At the PET-MAD-S 1.6 (machine-learned potential) level, the zirconium hafnium carbide ZrHf2C2 (Immm, #71) shows a min. optical phonon freq. at Γ (imag. as negative) of 147.0 1/cm.
According to PBEsol, InSbTeO6 (P312, #149) has a min. optical phonon freq. at Γ (imag. as negative) of 57.02 1/cm.
According to PET-OMat-S (machine-learned potential), Mn3AsTe4 (I-42m) (remark: not the ground state) has a min. optical phonon freq. at Γ (imag. as negative) of 51.99 1/cm.
According to PBEsol, Nb2GaC MAX phase ((10-10) in-plane biaxial strain of +2.4%, no out-of-plane cell relaxation) has a min. optical phonon freq. at Γ (imag. as negative) of 73.88 1/cm.
At the r2SCAN level, HfTe (I41md) shows a min. optical phonon freq. at Γ (imag. as negative) of 92.84 1/cm.
At the PBEsol level, Ga2Al5As2Sb5 (R3m, #160) shows a min. optical phonon freq. at Γ (imag. as negative) of 28.87 1/cm.
According to r2SCAN, the scandium oxide Sc6O (P-31m, #162) (-3% axial strain in the [0001] direction) has a min. optical phonon freq. at Γ (imag. as negative) of 158.6 1/cm.
According to PET-OMAD-S+D3(BJ) (machine-learned potential), the calcium magnesium bismuth chloride CaMgBiCl (R-3m, #166) has a min. optical phonon freq. at Γ (imag. as negative) of 53.86 1/cm.
At the SevenNet-l3i5 (machine-learned potential) level, Pt3Cd intermetallic (P4/mmm, #123) shows a min. optical phonon freq. at Γ (imag. as negative) of 67.41 1/cm.
According to PET-MAD-S 1.6 (machine-learned potential), SrIn4 (I4/mmm) (on the lattice of KIn4) has a min. optical phonon freq. at Γ (imag. as negative) of 22.52 1/cm.
According to PBEsol, AlBP2 (R3m, #160) has a min. optical phonon freq. at Γ (imag. as negative) of 129.5 1/cm, a κl,avg (300 K) of 61.63 W/(m·K), a κL perpendicular to c at room temperature of 62.57 W/(m·K), a lattice thermal conductivity in the c direction at room temperature of 59.74 W/(m·K) and an average κL at room temperature (isotopically pure) of 62.49 W/(m·K).
According to PBEsol, RbSrSbCl6 (P312) has a min. optical phonon freq. at Γ (imag. as negative) of 22.08 1/cm, a mean high-frequency relative permittivity of 2.890, a static refractive index n(0) averaged over directions of 1.700 and a birefringence n∥ − n⊥ relative to the optic axis of -0.106.
At the WC level, hexagonal diamond Sn (P63/mmc) (-0.5% biaxial strain in the (0001) plane) shows a min. optical phonon freq. at Γ (imag. as negative) of 26.79 1/cm.
According to r2SCAN, CdZnO2 (I-42d) has a min. optical phonon freq. at Γ (imag. as negative) of 90.09 1/cm.
At the GFN1-xTB (tight binding) level, In4N3As (Pmm2, #25) shows a min. optical phonon freq. at Γ (imag. as negative) of 22.62 1/cm.
According to r2SCAN, Ga2NP (R3m) has a min. optical phonon freq. at Γ (imag. as negative) of 71.09 1/cm.
At the PBEsol level, BaLaCu2Sn2 (P-3m1) shows a min. optical phonon freq. at Γ (imag. as negative) of 46.30 1/cm.
According to r2SCAN, Ti4Ru3Cu intermetallic (Pmmm, #47) has a min. optical phonon freq. at Γ (imag. as negative) of 74.75 1/cm.
According to PBEsol, the thorium oxide ThO2 (Fm-3m, #225) (external pressure of 3 GPa) has a min. optical phonon freq. at Γ (imag. as negative) of 294.7 1/cm, a κl,avg (300 K) of 21.60 W/(m·K) and an average κL at room temperature (isotopically pure) of 21.62 W/(m·K). Experiment gives ThO2 (Fm-3m) at ambient pressure a thermal conductivity of 15.4 W/(m K) (polycrystal, 93.7% dense, 300 K, quoted from Moore and McElroy).
At the r2SCAN level, α-ZnP2 (-2.25% axial strain in the [001] direction) shows a min. optical phonon freq. at Γ (imag. as negative) of 60.00 1/cm, a mean high-frequency relative permittivity of 9.066 and a static refractive index n(0) averaged over directions of 3.011. Measurements on unstrained ZnP2 (P41212) find a refractive index of 3.28 (single crystal, at 632.8 nm, in the basal plane, 293 K).
At the r2SCAN level, wurtzite ZnTe (P63mc, #186) (biaxial ε∥ = +3%, (11-20) plane) shows a min. optical phonon freq. at Γ (imag. as negative) of 45.01 1/cm.
According to r2SCAN, InAl2B2N5 (Imm2, #44) (+1.5% axial strain in the [001] direction) has a min. optical phonon freq. at Γ (imag. as negative) of 132.0 1/cm.
According to PBEsol, Pd5IrAg2 intermetallic (P2/m, #10) has a min. optical phonon freq. at Γ (imag. as negative) of 65.84 1/cm.
At the PET-OMAD-S (machine-learned potential) level, AuZn5 intermetallic (P-62m, #189) (external pressure of 2.5 GPa) shows a min. optical phonon freq. at Γ (imag. as negative) of 84.68 1/cm.
According to r2SCAN, GaAl3P2As2 (Pmm2) (at 1.5 GPa) has a min. optical phonon freq. at Γ (imag. as negative) of 88.30 1/cm, a κl,avg (300 K) of 43.03 W/(m·K) and an average κL at room temperature (isotopically pure) of 43.53 W/(m·K).
At the GFN1-xTB (tight binding) level, Sn5Ge4Si (Imm2) (at 6 GPa) shows a min. optical phonon freq. at Γ (imag. as negative) of -40.72 1/cm.
According to PBEsol, rhombohedral LaGaO3 (R-3c) (at 15 GPa) has a min. optical phonon freq. at Γ (imag. as negative) of 24.30 1/cm.
According to PET-OMAD-S (machine-learned potential), In3AlNSb3 (Amm2, #38) (+3% [010]/[001] shear strain) has a min. optical phonon freq. at Γ (imag. as negative) of 27.45 1/cm.
According to PBEsol, MgHe2TiF6 (Fm-3m) has a min. optical phonon freq. at Γ (imag. as negative) of 71.12 1/cm, a mean high-frequency relative permittivity of 2.273, a static refractive index n(0) averaged over directions of 1.508 and a birefringence n∥ − n⊥ relative to the optic axis of 0.000.
According to rVV10, In3GaSe3S (Cm, #8) ([001] axis strained by +1.5%, remaining dimensions unchanged) has a min. optical phonon freq. at Γ (imag. as negative) of 41.17 1/cm.
According to PBEsol, the barium cadmium hydride Ba2CdH6 (Fm-3m, #225) has a min. optical phonon freq. at Γ (imag. as negative) of 98.57 1/cm, a mean high-frequency relative permittivity of 6.116, a static refractive index n(0) averaged over directions of 2.473 and a birefringence n∥ − n⊥ relative to the optic axis of 0.000.
At the HISS level, the lanthanum copper arsenide LaCuAs (P63/mmc, #194) shows a min. optical phonon freq. at Γ (imag. as negative) of 96.99 1/cm.